Computed values

| Compound | Space group | Case | experiment | Functional | Remark | Result |
|---|---|---|---|---|---|---|
| double perovskite Ba₂MgWO₆ | - | - | highest zone-centre phonon 813 cm⁻¹ (powder, Raman) | DFT-PBEsol | without LO-TO splitting | top optical phonon 806 cm⁻¹ |
| SnSe, doped with 10^19.68 cm⁻³ Tl, grown at 400 °C with anion share 1 | - | - | - | VASP (PBEsol with hybrid band edges) | - | log10 of the holes per cm³ 19.68; acceptor level 0.00128 eV; log10 of the compensating charge per cm³ 14.74; supersaturation -0.197 eV |
| Ru | - | at 1.5 GPa | - | GFN1-xTB (tight binding) | - | lowest optical phonon at the zone centre (negative if imaginary) 160.4 cm⁻¹ |
| ordered Mg₂.₅Zn₀.₅As₂ | Pm, No. 6 | - | - | r2SCAN+rVV10 | - | energy of formation -0.7 eV per atom |
| Al₃BN₂P₂ | P-4m2, No. 115 | +0.8% uniaxial strain along [001] | - | DFT (LDA) | doubtful: the gap is so narrow that the bands may be crossed or inverted | calculated band gap 0.1 eV |
| Li₅AgAs₂ | Pmmn, No. 59 | - | - | hybrid DFT (HSE06) | - | net moment 0.0 μB per atom |
| BeHgS₂ | P-4m2, No. 115 | - | - | PET-MAD-S 1.6 (machine-learned potential) | - | volume 20 Å³ per atom |
| ordered GeI₀.₅Cl₁.₅ | Pm, No. 6 | - | - | DFT (r2SCAN) | - | energy of formation -0.7 eV per atom |
| Na₂SnBi | P4/mmm, No. 123 | wavelength: 633, thickness: 10 | - | DFT-PBEsol | - | redness a* -2; yellowness b* -1; chroma C* 3; share of sunlight that a flat surface absorbs 23 %; width of the hyperbolic range of photon energy 0.75 eV |
| Mg9Se8I2 | P-4m2 | - | - | DFT (r2SCAN) | - | electronic permittivity 4.06 |
| Mg₃ScGaO₆ | R3m, No. 160 | - | - | mBJ | - | hole mass (harmonic mean over directions) 1.686 m_e |
| CsMgF3 | Pm-3m | - | - | DFT (r2SCAN) | - | net moment 0.0 μB per atom |
| Nd₂RuOs₃B₄ | C2, No. 5 | - | - | DFT-PBE | - | volume 15 Å³ per atom |
| Bi2CdHfO6 | R3 | compare: mixture | - | BEEF-vdW against the same mixture | - | energy in BEEF-vdW above the mixture of its competing phases 21 meV per atom |
| carbon-doped GaAs with a dopant concentration of 10^16.1 cm⁻³, annealed at 400 °C after growth at 500 °C, an anion share of 0.2 and a hydrogen pressure of 10^−1 bar | - | - | - | VASP (PBEsol) | - | log10 of the holes per cm³ 16.50; log10 of the solubility per cm³ 10.78; supersaturation 0.817 eV |
| SrMnO2 | R-3m | double counting: following, kelvin: 600 | - | PBEsol+DMFT at 600 K | - | magnetic ions' share of the states at the poorer edge of the gap by DMFT, taken as 0 if there is no gap or a wide band sets it 0.0 %; mean lasting moment of the Mn atoms by DMFT 4.9 μB |
| YTi₃N₄ | Pm-3m, No. 221 | - | - | DFT-PBE | - | volume 11 Å³ per atom |
| LiCrMnGe | F-43m | - | - | DFT (r2SCAN) | - | energy of formation -0.2 eV per atom |
| Na₁₀Ba₂O₇ | P-3m1, No. 164 | - | - | the Bethe-Salpeter equation (on r2SCAN's bands) | - | binding energy of the lowest singlet exciton by the Bethe-Salpeter equation 0.770 eV; height of the first bright exciton above the lowest singlet 0.000 meV; separation of the lowest singlet from the first that isn't dark 0.000 meV; total oscillator strength of the first bright exciton 0.80 per nm³; best-polarised oscillator strength of the first bright exciton 1.2 per nm³; height of the lowest singlet exciton above the lowest triplet 103.3 meV |
| NaAgF₂ | R-3m, No. 166 | - | - | r2SCAN, with polar phonons by Feynman's polaron | - | mass of the electrons' large polaron 1.775 mₑ |
| austenitic Ni₂FeGa | - | - | Ni2FeGa (orthorhombic martensite): saturation moment per atom 0.792 μB (5 K) | DFT (r2SCAN) | - | net moment 0.9 μB per atom |
| CaCN2 | R-3m | - | - | DFT (LDA) | doubtful: the k-mesh, or the interpolation on it, may be too coarse | mean linear thermal expansion coefficient at 300 K 7.413 10⁻⁶/K; thermal expansion coefficient across the c axis at 300 K 11.34 10⁻⁶/K; thermal expansion coefficient along the c axis at 300 K -0.434 10⁻⁶/K; mean Grüneisen parameter at 300 K 0.843 |
| CaThF₅ | P2₁2₁2₁, No. 19 | - | - | DFT (r2SCAN) | - | volume 15 Å³ per atom |
| trigonal SbI₃ | - | sheet, 1 layer | - | DFT (LDA) | - | cleavage energy 0.2 J/m² |